{"formula": "Fe13Pt3", "sg": "#38", "xc": "r2SCAN", "mean atomic volume [Å³/atom]": 13}
{"formula": "Ca2Ru2Zn", "sg": "#71", "xc": "MACE-MPA-0 (machine-learned potential)", "mean atomic volume [Å³/atom]": 21}
{"formula": "Rb2Pb3I8", "sg": "#12", "xc": "r2SCAN+rVV10", "mean atomic volume [Å³/atom]": 48}
{"formula": "Ti2Cd", "sg": "#139", "xc": "r2SCAN", "mean atomic volume [Å³/atom]": 18, "lab value": "volume 18.36 Å³/atom (diffraction)"}
{"formula": "La8SiAs3Te4", "sg": "R-3m", "xc": "r2SCAN+rVV10", "mean atomic volume [Å³/atom]": 32}
{"formula": "Rh5Ir", "sg": "#38", "xc": "r2SCAN", "mean atomic volume [Å³/atom]": 14}
{"formula": "CsCe2CuS4", "sg": "Cmcm", "xc": "r2SCAN+rVV10", "mean atomic volume [Å³/atom]": 26}
{"formula": "InSiO3", "sg": "#162", "case": "uniaxial strain ∥ [1-100]: -2%", "xc": "HSE06", "mean atomic volume [Å³/atom]": 13}
{"formula": "LiSb3O4I2", "sg": "#38", "xc": "r2SCAN", "mean atomic volume [Å³/atom]": 20}
{"formula": "ZrTa2", "sg": "P-3m1", "xc": "r2SCAN+D4", "mean atomic volume [Å³/atom]": 19}
{"formula": "BaSb2O(BO3)2", "sg": "Cmcm", "xc": "r2SCAN", "mean atomic volume [Å³/atom]": 17}
{"formula": "NbTaCo", "sg": "#74", "xc": "PBEsol", "mean atomic volume [Å³/atom]": 15}
{"formula": "K2UOS3", "sg": "#71", "xc": "r2SCAN", "mean atomic volume [Å³/atom]": 26}
{"formula": "Cs2RbRhCl6", "sg": "#225", "xc": "r2SCAN", "mean atomic volume [Å³/atom]": 32}
{"formula": "CsTl2AcI6", "sg": "R3", "xc": "r2SCAN+rVV10", "mean atomic volume [Å³/atom]": 51}
{"formula": "MgMnO3", "sg": "R-3", "xc": "r2SCAN", "mean atomic volume [Å³/atom]": 10}